α-lithium iridate by DFT-PBE → spin moment of Ir 0.00 μB [experiment: ordered moment = 0.4 μB (for Ir, 5.9 K, neutron powder diffraction)]
Pnma Ca2Ge(100) on Fm-3m BaSe(100) by r2SCAN+rVV10 with HSE06 band edges → valence offset (film less substrate) 2.32 eV, conduction offset (film less substrate) 0.345 eV
Ge3TeSe2 (space group P21/m, No. 11) by r2SCAN+rVV10 → band centre from the valence band top (filled shells, Te 5p) -3.14 eV, electrons per atom (filled shells, Se 4p) 4.3, band centre from the valence band top (filled shells, Se 4p) -3.45 eV
Ca2Ir3Sn (space group R-3m) by DFT-r2SCAN → permittivity at 633 nm (ε1) -16, permittivity at 633 nm (ε2) 20
orthorhombic barium metasilicate by DFT-r2SCAN → lattice constant a 4.589 Å, lattice constant b 5.617 Å, lattice constant c 12.48 Å, density 4.408 g/cm³, mean distance to the nearest neighbour 1.819 Å [experiment: a = 4.585, b = 5.619, c = 12.45 Å (powder XRD, on the paper's own axes), density = 4.4 g/cm³]
HgS (space group Pmmn) by r2SCAN with spin–orbit coupling → valence spin splitting 0.00 meV, valence spin splitting coefficient α 0.00 eV Å, conduction spin splitting 0.00 meV, conduction spin splitting coefficient α 0.00 eV Å
MnPt2Te6 (space group C2/m, No. 12) by r2SCAN+rVV10 → exfoliation energy 23.0 meV/Å², exfoliation energy 103 meV/atom, exfoliation energy from a better stacking 26.5 meV/Å²
BiAuSnTe3 (space group P21/m) by r2SCAN+rVV10 → energy above hull 89 meV/atom, cohesive energy 3.03 eV/atom, density 8.16 g/cm³, formation energy with spin-orbit coupling -0.095 eV/atom
Sr2ScZn3Sn4 (space group P-4m2) by DFT-r2SCAN → permittivity at 633 nm (ε1) 0.95, permittivity at 633 nm (ε2) 21
hexagonal Al4SiC4 by DFT-r2SCAN → compliances at 0 K (S11 + S12) 2.11 1/TPa, compliances at 0 K (S13) -0.28 1/TPa, compliances at 0 K (S33) 2.62 1/TPa
SmRhSi3 (space group I4mm, No. 107) by DFT-r2SCAN → electrons per atom (filled shells, Sm 5d) 2.3, band centre from the Fermi level (filled shells, Sm 5d) -3.33 eV, electrons per atom (filled shells, Rh 4d) 8.4, band centre from the Fermi level (filled shells, Rh 4d) -3.79 eV, electrons per atom (filled shells, Si 3p) 2.7, band centre from the Fermi level (filled shells, Si 3p) -4.17 eV
Ni2Mn3O8 (space group C2/m, No. 12), at 300 K by r2SCAN+U → median free path (heat carriers) 120 nm, median speed (heat carriers) 4.0 km/s, median lifetime (heat carriers) 25 ps
Zn4SSeTe2 (space group R3m, No. 160), Cl_{Se} center (site 2 of 2), 1 in 6 by MACE-MPA-0 (machine-learned potential) → substitution energy 0.21 eV
InTaF6 (space group P1, No. 1) by DFT-r2SCAN → energy above hull 0.0 meV/atom, cohesive energy 5.09 eV/atom, density 5.21 g/cm³, formation energy with spin-orbit coupling -3.127 eV/atom
zinc-blende mercuric selenide (space group F-43m, No. 216) by r2SCAN+rVV10 → absorption of a small sphere in water (400 to 700 nm) 13 μm²/μm³, absorption of a small sphere in water (700 to 1350 nm) 3.3 μm²/μm³
BiSbTe3 (space group P21/m), electrons by HSE06 with spin–orbit coupling → highest power factor over relaxation time (300 K) 7.9 ×10¹⁰ W/(m K² s), highest power factor over relaxation time (600 K) 16 ×10¹⁰ W/(m K² s), highest power factor over relaxation time (900 K) 20 ×10¹⁰ W/(m K² s)
MgSnAsP (space group I212121, No. 24), H_{i} center by DFT-HSE06 → transition level above valence band (+1/-1) 1.34 eV, transition level below conduction band (+1/-1) 0.37 eV
Y3Ru2In (space group P4/mmm, No. 123) by DFT-r2SCAN → shear modulus 40.7 GPa, Young's modulus 106 GPa, Poisson ratio 0.30, density 7.37 g/cm³, hydrostatic bulk modulus 89.7 GPa, universal anisotropy index 0.33
gallium(III) nitride (space group R3m, No. 160), +0.8% biaxial strain in the (0001) plane by DFT-r2SCAN → volume 11.5 Å³ per atom [experiment: unstrained GaN (P63mc): volume = 11.52 Å³/atom (diffraction)]
fibrous red phosphorus, Li_{i} center, in the growth that favours it most by r2SCAN+rVV10 with HSE06 band edges → formation energy with Fermi level in mid gap 0.18 eV
Y2PtSi3 (space group Imm2, No. 44) by DFT-r2SCAN → nearest neighbours (Pt–Si) 2.33 Å, nearest neighbours (Si–Si) 2.33 Å, nearest neighbours (Y–Si) 3.07 Å
Li6CrF12 (space group R-3, No. 148) by r2SCAN shifted to the HSE06 gap → calculated onset above band gap 0.04 eV, onset of direct absorption at 10 per μm 1.46 eV, direct absorption at 589 nm 41 per μm, efficiency of an ideal solar cell 0.5 μm thick by direct absorption 31.4 %
Mg2CdSeS2 (space group Cmc21, No. 36) by DFT-HSE06 → calculated least direct gap 3.44 eV
CuAuSe4 (space group P21/m, No. 11) by HSE06 with spin–orbit coupling → undoped Seebeck coefficient (best conducting, 600 K) -412 μV/K, undoped Seebeck coefficient (best conducting, 900 K) -309 μV/K, undoped Seebeck coefficient (second, 300 K) 668 μV/K, undoped Seebeck coefficient (second, 600 K) 376 μV/K